Simulation summary

Re(0001) on LaFeO3(110) was studied in r²SCAN+rVV10 with HSE06 band edges (remark: this method failed a lab check: a barrier's change between two metals on one substrate), where its barrier height ΦBn equals 1.59 eV and its barrier height ΦBp equals 2.06 eV.
Within SevenNet-l3i5 (machine-learned potential), Pb2PtO2F2 (I4/mmm) is found to have an E_form of -1.28 eV per atom.
Sr2SnS3F2 (Pnma) was studied in r²SCAN + SOC, where its VB spin splitting equals 0.00 meV, its coefficient α of the SOC-induced valence-band spin splitting equals 0.00 eV Å, its spin-orbit-induced spin splitting in the conduction band equals 0.00 meV and its conduction-band spin-splitting coefficient α equals 0.00 eV Å.
the strontium bismuth gold telluride SrBiAuTe3 (P21/m) was studied in r²SCAN shifted to the HSE06 gap + SOC, where its calculated E_onset − Eg equals 0.46 eV, its energy at which direct absorption first reaches 10 per micrometre equals 1.51 eV, its direct-transition absorption coefficient α(589 nm) equals 40 per μm and its theoretical maximum power conversion efficiency of a 0.5 μm thick solar cell from direct absorption equals 6.1 %.
B vacancy diffusion in holmium rhenium boride Ho3ReB7 (Cmcm) (path: the easiest) was studied in r²SCAN on a learned potential's paths, where its barrier height for migration equals 2.93 eV.
Within DFT (r2SCAN), intermetallic Mg4RhIn3 (P4/mmm) is found to have a g(EF) of 0.36 per eV per atom.
the thallium niobium sulfide Tl4Nb2S11 (P-1) was studied in r²SCAN+rVV10, where its distance to the convex hull equals 0.0 meV per atom, its E_coh equals 4.00 eV per atom, its crystal density equals 5.22 g cm⁻³ and its formation energy with SOC equals -0.624 eV per atom.
the barium niobium oxide Ba2Nb2O7 (C2/m) was studied in PET-OMAD-S (machine-learned potential), where its incompressibility equals 51 GPa.
Within MACE-MPA-0 (machine-learned potential), the iron germanide FeGe (Pm-3m) is found to have an average volume per atom of 11.7 Å³/atom. Experiment gives FeGe (P213) a volume of 12.89 Å³/atom (diffraction).
AgCuInGaTe4 (I-4) (absolute temperature 300 K) was studied in r²SCAN+rVV10, where its phonon frequency at which cumulative κ_lat reaches 50% of the total equals 23 cm-1 and its phonon frequency at which cumulative κ_lat reaches 90% of the total equals 61 cm-1.
Within DFT (r2SCAN), LaCoHf2N4 (Cmcm) is found to have a shortest Co–N bond length of 1.95 angstrom, a shortest Hf–N bond length of 2.12 angstrom and a shortest La–N bond length of 2.46 angstrom.
Within r²SCAN+U, the strontium actinium manganese oxide Sr3AcMn2O8 (Amm2) (absolute temperature 600 K) (remark: metallic, and in good metals electrons carry most of the heat; the lattice part leaves out scattering by electrons, so may be too high) is found to have a κL along a in a single 100 nm grain of 2.3 W m⁻¹ K⁻¹, a lattice thermal conductivity along the b axis within a single 100 nm grain of 2.3 W m⁻¹ K⁻¹ and a κL ∥ c (within one 100 nm grain) of 1.6 W m⁻¹ K⁻¹.
Within r²SCAN+rVV10, CdSiSb2 (I-42d) is found to have a B/G ratio of 2.07, a speed of sound (longitudinal) of 4.06 km s⁻¹, a transverse elastic wave velocity vt of 2.20 km s⁻¹, a mean sound velocity vm of 2.46 km s⁻¹, a Debye temperature TD of 236 K and a theoretical minimum κL of 0.49 W m⁻¹ K⁻¹.
Co2P3O10 (C2/c) was studied in r²SCAN+U, where its distance to the convex hull equals 53 meV per atom and its crystal density equals 2.71 g cm⁻³.
Within r²SCAN+rVV10 with HSE06 band edges, N(O) in C16H12K2O6 (P21/c) (4e (0.42, 0.24, 0.42)) is found to have a (0/-) defect level above the top of the valence band of 2.66 eV and a (0/-) defect level below the bottom of the conduction band of 2.04 eV.
Within r²SCAN+rVV10, the 2D heterostructure MoxW1−xTe2 (x = 0.75)/MoSe2 is found to have an adhesion energy of 17.3 meV Å⁻², a d_interlayer of 3.70 angstrom and an interlayer dipole step of -0.0726 eV.
the barium indium fluoride Ba2InF8 (C2/m) was studied in DFT (r2SCAN), where its size of the In NMR quadrupolar coupling CQ equals 460 MHz and its max. NQR freq. (In) equals 76.3 MHz.
Within DFT (r2SCAN), ZrAsS (Immm) is found to have a reflectance at 450 nm of 42 %, a reflectance at 550 nm of 46 %, a reflectance at 633 nm of 47 % and a reflectance at 650 nm of 46 %.
the potassium thallium uranium telluride KTl3U2Te6 (C2/m) was studied in r²SCAN+rVV10, where its average volume per atom equals 36.3 Å³/atom.
the trigonal La2O3(0001)/BeS(110) interface was studied in r²SCAN+rVV10 with HSE06 band edges, where its band offset VBM(La2O3) − VBM(BeS) equals -1.28 eV and its band offset CBM(La2O3) − CBM(BeS) equals -0.08 eV.
Within r²SCAN with HSE06 band edges, ZnTe(110) covered by IrO2 (remark: this method failed a lab check: a barrier's change between two contacts on one III–V crystal; this method failed a lab check: a barrier's change between two nitrides or other such compounds on Si or Ge) is found to have a barrier height ΦBn of 1.72 eV and a barrier height ΦBp of 0.24 eV.
Within hybrid DFT (HSE06), Mo on In's site next to interstitial O in bixbyite In2O3 (Ia-3) is found to have a defect magnetic moment μ in the q = +3 state of 0 Bohr magnetons, a defect magnetic moment μ in the q = +1 state of 0 Bohr magnetons and a defect magnetic moment μ in the q = 0 state of 1 Bohr magnetons.
BaSb2S4 (P21/c) was studied in r²SCAN+rVV10, where its cv at 298 K equals 0.321 kJ/(kg K).
the calcium fluoride CaF2 (Fm-3m) was studied in B3LYP, where its Debye temperature TD equals 502 K. When it is measured, the Debye temperature is 475 K (calorimetric, Debye fit to heat capacity data, heat capacity fit).